Calculated properties

ordered Sr0.75Ca0.25Zn (space group P4/mmm, no. 123)
functional: r²SCAN
bare intraband plasma frequency ħω_p: 4.88 eV
minimum principal-axis bare plasma energy ħω_p,min: 4.49 eV
lowest-energy plasmon: 9.45 eV
localised surface plasmon Q factor (−ε1/ε2) for 633 nm light: 0.56
percentage of solar radiation absorbed by an opaque slab: 31 %
visible light transmittance of a 10 nm film: 39 %

Sr2InRuO6 (space group P2_1/c, no. 14)
functional: r²SCAN
effective mass of holes at 2° to the ab-plane normal: 2.1 m0
effective mass of holes in the b direction: 3.4 m0
hole effective mass mh* at 2° from [100]: 3.8 m0

CuAg9Au2 (space group P-1)
functional: r²SCAN
mean Bader charge on copper atoms: 0.19 e
mean Bader charge on silver atoms: 0.05 e
mean Bader charge on gold atoms: -0.32 e

BiInS3 (space group P2_1/m, no. 11)
functional: optB88-vdW
computed electronic band gap: 1.25 eV
measured: BiInS3 (Pnma): band gap 1.3 eV (film, 500 nm, optical absorption)